How well do first-principles methods describe zircon-type LuPO4 (I41/amd)?

### Poisson's ratio
| source | value | notes |
|---|---|---|
| HSEsol | 0.301 | calculated |
| MS2 | 0.306 | calculated |
| revPBE+D3 | 0.301 | calculated |
| DFT-HSE06 | 0.295 | calculated |
| BLYP | 0.288 | calculated |
| optB88-vdW | 0.3 | calculated |
| DFT-r2SCAN | 0.298 | calculated |
| AM05 | 0.295 | calculated |
| DFT (LDA) | 0.307 | calculated |
| LAK | 0.301 | calculated |
| DFT-PBEsol | 0.301 | calculated |
| PBE+D3 | 0.3 | calculated |
| PBE0 | 0.296 | calculated |
| DFT-PBE | 0.294 | calculated |
| measured | 0.31 | Hill average of elastic constants measured by Brillouin scattering |

### Thermal expansion at 300 K
| source | value | notes |
|---|---|---|
| DFT-PBEsol | 4.53 10⁻⁶/K | calculated |
| PBEsol, fully quasi-harmonic | 4.4 10⁻⁶/K | calculated |
| DFT-r2SCAN | 4.501 10⁻⁶/K | calculated |
| r2SCAN, quasi-harmonic to first order | 4.8 10⁻⁶/K | calculated |
| PBEsol, quasi-harmonic to first order | 4.3 10⁻⁶/K | calculated |
| PET-OMAD-S (machine-learned potential) | -1.224 10⁻⁶/K | calculated |
| measured | 6.2 10⁻⁶/K | zircon, 293 to 1273 K, dilatometer |
| measured | 6.44 10⁻⁶/K | zircon, 298 to 1273 K, average over axes, high-temperature XRD |

### Band gap
| source | value | notes |
|---|---|---|
| DFT-PBEsol | 5.93 eV | calculated |
| BLYP | 5.75 eV | calculated |
| DFT (LDA) | 6.13 eV | calculated |
| G0W0 with spin-orbit coupling | 9.22 eV | calculated |
| DFT-PBE | 5.83 eV | calculated |
| optB88-vdW | 5.96 eV | calculated |
| RPBE | 5.74 eV | calculated |
| DFT-HSE06 | 8.03 eV | calculated |
| PBE0@PBE | 8.79 eV | calculated |
| r2SCAN+D3 | 6.94 eV | calculated |
| PBE0+D3(BJ)-ATM | 8.46 eV | calculated |
| DD-RSH-CAM+SOC | 10.21 eV | calculated |
| vdW-DF-cx | 6.05 eV | calculated |
| mBJ | 8.39 eV | calculated |
| measured | 8.6 eV | optical gap, host exciton creation energy |
| measured | 8.3 eV | - |
| measured | 8.27 eV | approximate |

### Density
| source | value | notes |
|---|---|---|
| DFT-r2SCAN | 6.52 g/cm³ | calculated |
| DFT-HSE06 | 6.46 g/cm³ | calculated |
| DFT-PBE | 6.31 g/cm³ | calculated |
| r2SCAN+rVV10 | 6.58 g/cm³ | calculated |
| HSEsol | 6.63 g/cm³ | calculated |
| DFT-PBEsol | 6.524 g/cm³ | calculated |
| r2SCAN+D4 | 6.57 g/cm³ | calculated |
| r2SCAN+D3 | 6.57 g/cm³ | calculated |
| PBE0 | 6.47 g/cm³ | calculated |
| measured | 6.5 g/cm³ | single crystal, Ce-activated |
| measured | 6.53 g/cm³ | - |

### Lattice constant a
| source | value | notes |
|---|---|---|
| DFT-PBE | 6.882 Å | calculated |
| vdW-DF3-opt2 | 6.808 Å | calculated |
| DFT-r2SCAN | 6.796 Å | calculated |
| BLYP | 6.931 Å | calculated |
| optB88-vdW | 6.826 Å | calculated |
| DFT (LDA) | 6.709 Å | calculated |
| BEEF-vdW | 6.899 Å | calculated |
| r2SCAN+D4 | 6.776 Å | calculated |
| r2SCANh | 6.789 Å | calculated |
| DFT-PBEsol | 6.795 Å | calculated |
| PBE0 | 6.825 Å | calculated |
| DFT-HSE06 | 6.826 Å | calculated |
| r2SCAN+rVV10 | 6.769 Å | calculated |
| PBE+D3 | 6.82 Å | calculated |
| measured | 6.783 Å | diffraction |
| measured | 6.783 Å | diffraction |

### Debye temperature
| source | value | notes |
|---|---|---|
| PET-OMAD-S (machine-learned potential) | 477.6 K | calculated |
| DFT-PBEsol | 490.7 K | calculated |
| DFT-r2SCAN | 512.8 K | calculated |
| measured | 495 K | as a Hill average, from the elastic constants |
| measured | 495.1 K | single crystal, from elastic constants |

### Shear modulus
| source | value | notes |
|---|---|---|
| BEEF-vdW | 65.8 GPa | calculated |
| optB88-vdW | 71.8 GPa | calculated |
| DFT-PBEsol | 72.13 GPa | calculated |
| HSE06+D3 | 75.9 GPa | calculated |
| DFT (LDA) | 77.9 GPa | calculated |
| DFT-PBE | 67.2 GPa | calculated |
| r2SCAN+D4 | 76.8 GPa | calculated |
| vdW-DF-cx | 72.2 GPa | calculated |
| DFT-HSE06 | 73 GPa | calculated |
| BLYP | 66.1 GPa | calculated |
| DFT-r2SCAN | 76 GPa | calculated |
| r2SCAN+rVV10 | 76.9 GPa | calculated |
| PBE0 | 72.9 GPa | calculated |
| rVV10 | 70.2 GPa | calculated |
| measured | 73.3 GPa | Hill average of elastic constants measured by Brillouin scattering |

### Lattice thermal conductivity at 300 K
| source | value | notes |
|---|---|---|
| Boltzmann equation in r2SCAN | 15.6 W/(m K) | calculated |
| PET-OMat-S (machine-learned potential) | 11.44 W/(m K) | calculated |
| PET-MAD-S 1.6+D3(BJ) (machine-learned potential) | 13.08 W/(m K) | calculated |
| PET-OMAD-S (machine-learned potential) | 5.338 W/(m K) | calculated |
| Boltzmann equation in PET-MAD, on a structure that the potential relaxed and DFT didn't, by the Boltzmann equation in a learned potential | 12.55 W/(m K) | calculated |
| DFT-PBEsol | 14.39 W/(m K) | calculated |
| DFT-r2SCAN | 15.53 W/(m K) | calculated |
| measured | 11.97 W/(m K) | thermal conductivity, polycrystal, 98% dense, 293 K, from thermal diffusivity and specific heat |

### Lattice constant c
| source | value | notes |
|---|---|---|
| rVV10 | 6.042 Å | calculated |
| DFT-r2SCAN | 5.955 Å | calculated |
| DFT-HSE06 | 5.952 Å | calculated |
| B3LYP | 6 Å | calculated |
| PBE0 | 5.953 Å | calculated |
| DFT-PBE | 5.997 Å | calculated |
| revPBE | 6.02 Å | calculated |
| DFT-PBEsol | 5.952 Å | calculated |
| DFT (LDA) | 5.893 Å | calculated |
| HSEsol | 5.916 Å | calculated |
| r2SCAN+rVV10 | 5.947 Å | calculated |
| r2SCAN+D4 | 5.946 Å | calculated |
| vdW-DF-cx | 5.964 Å | calculated |
| PBE+D3 | 5.982 Å | calculated |
| measured | 5.955 Å | diffraction |

### Transverse speed of sound
| source | value | notes |
|---|---|---|
| DFT-r2SCAN | 3.482 km/s | calculated |
| DFT-PBEsol | 3.325 km/s | calculated |
| PET-OMAD-S (machine-learned potential) | 3.28 km/s | calculated |
| measured | 3.351 km/s | single crystal, Hill average of earlier measured single-crystal elastic constants |
| measured | 3.35 km/s | as a Hill average, from the elastic constants |